Computed values

AuSe4Sn2 (space group Cc)
functional: r2SCAN+rVV10
450 nm reflectance: 34 %
550 nm reflectance: 33 %
633 nm reflectance: 32 %
650 nm reflectance: 32 %

chiolite Al3F14Na5
functional: DFT-PBE
cell volume per atom: 12 Å³ per atom
measured: volume = 11.63 Å³/atom (diffraction)

GdRbTe4 (space group P4/nbm)
functional: r2SCAN+rVV10
cell volume per atom: 35 Å³ per atom
measured: volume = 35.29 Å³/atom (diffraction)

Mg15ZnO16 (space group P4/mmm)
functional: DFT-r2SCAN
B/G ratio: 1.30
longitudinal wave velocity: 9.46 km s⁻¹
sound velocity vT (shear mode): 5.83 km s⁻¹
average sound velocity: 6.44 km s⁻¹
Debye characteristic temperature: 911 K
amorphous limit of the lattice thermal conductivity: 2.7 W/m·K